DFT results

cubic tetracobalt nitride (Co4N) (space group Pm-3m), external pressure of 8 GPa / PBEsol / electronic density of states near the Fermi level (within about 0.2 eV): 1.329 states/eV per atom / spin polarisation of the electronic states near the Fermi level: -76.58 % / maximum spin magnetic moment on a single atom: 1.883 Bohr magnetons; vs measured: Co4N (Pm-3m): ordered moment = 1.43 μB (film, for Co, 300 K, XMCD)
YNb3O6 (space group Cm) / r2SCAN / ΔH_f: -2.78 eV atom⁻¹
orthorhombic BaMn2O3 (space group Immm) / r²SCAN+U / K/μ: 2.20 / longitudinal wave velocity: 5.60 km/s / transverse sound velocity: 2.98 km/s / mean sound velocity v_m: 3.33 km/s / Debye characteristic temperature: 409 K / theoretical minimum κ_L: 1.1 W/m·K
tetragonal Sr3GeO5 (space group P4/ncc), absolute temperature 300 K / r2SCAN / a-axis lattice thermal conductivity: 2.5 W/m·K / lattice thermal conductivity along the b axis: 2.5 W/m·K / κ_lat (c axis): 2.0 W/m·K
chalcopyrite ZnSnAs2 (space group I-42d) / BEEF-vdW / length of lattice vector a: 5.984 Å / unit-cell parameter c: 12.008 Å; vs measured: a = 5.851, c = 11.704 Å (chalcopyrite, 298 K)
monoclinic BaPt2Al3 (space group C2/m) / r2SCAN / cell volume per atom: 21.2 Å^3/atom
cubic TiMnCoSn (space group F-43m), absolute temperature 300 K / r2SCAN / Λ_median of heat-carrying phonons: 13 nm / thermal-conductivity-weighted median phonon group velocity: 2.3 km/s / median τ of heat-carrying phonons: 5.0 ps
monoclinic BaZrBr6 (space group C2/m) / r2SCAN / r2SCAN band gap before spin-orbit correction: 2.81 eV
triclinic Pb2SnSi3C6 (space group P1) / PBEsol / electronic density of states near the Fermi level (within about 0.4 eV): 0.154 states/eV per atom
rhombohedral Sc2CF2 (space group R-3m), absolute temperature 600 K / r²SCAN+rVV10 / median v_g (heat carriers, highest-κ direction): 3.9 km/s / median lifetime of the phonons responsible for heat conduction along the easiest heat-flow direction: 3.2 ps
CuAu-ordered Ga2SbAs (space group P-4m2), CB electrons / r²SCAN + SOC (remark: The undoped crystal's own electrons and holes change the coefficient by 10 μV/K or more up to 10¹⁸ per cm³ at 600 K and up to 10¹⁹ at 900 K, and the second set's often at heavier doping and lower temperature too. Those values hang on the gap, and on giving electrons and holes the same relaxation time. r2SCAN usually makes a gap too narrow. HSE06 gives these bands a gap of 0.47 eV) / (PF/τ)_max (300 K, abs(S) ≥ 100 μV/K): 3.4 ×10¹⁰ W/(m K² s) / (PF/τ)_max (600 K, abs(S) ≥ 100 μV/K): 11 ×10¹⁰ W/(m K² s) / (PF/τ)_max (900 K, abs(S) ≥ 100 μV/K): 27 ×10¹⁰ W/(m K² s)
monoclinic Fe5Co2Ni5 (space group C2/m), sheared by +3.38% between the [010] and [001] axes / HSEsol / total magnetic moment per atom: 1.88 Bohr magnetons per atom
monoclinic In(SO4)(OH) (space group C2/c) / r2SCAN / magnitude of the H quadrupole coupling constant: 0.283 MHz / position of the highest-frequency peak in the hydrogen NQR spectrum: 0.220 MHz / V_zz(S): -0.65 ×10²¹ V/m² / quadrupole asymmetry parameter for sulfur: 0.96 / magnitude of the S quadrupole coupling constant: 1.09 MHz / position of the highest-frequency peak in the sulfur NQR spectrum: 0.621 MHz
triclinic C32H34Cl4O6W2 (space group P-1) / r²SCAN+rVV10 / V_zz(W): 17.1 ×10²¹ V/m² / quadrupole asymmetry parameter for tungsten: 0.21
amorphous B60C17N15H8 at 2.468 g/cm³ / r²SCAN with HSE06's shift (remark: a learned potential made the glass; this method failed a lab check: refractive index) / n (λ = 633 nm): 2.836
tetragonal BaAu4Ge3 (space group P4/mmm) / r2SCAN / plasma frequency: 4.91 eV / root-mean-square Fermi velocity: 6.97 ×10⁵ m/s / ρ_0 × λ: 15.1 ×10⁻¹⁶ Ω m² / lowest Drude plasma frequency: 4.09 eV / max. plasma freq.: 5.28 eV / ρ × λ (best axis): 13.0 ×10⁻¹⁶ Ω m²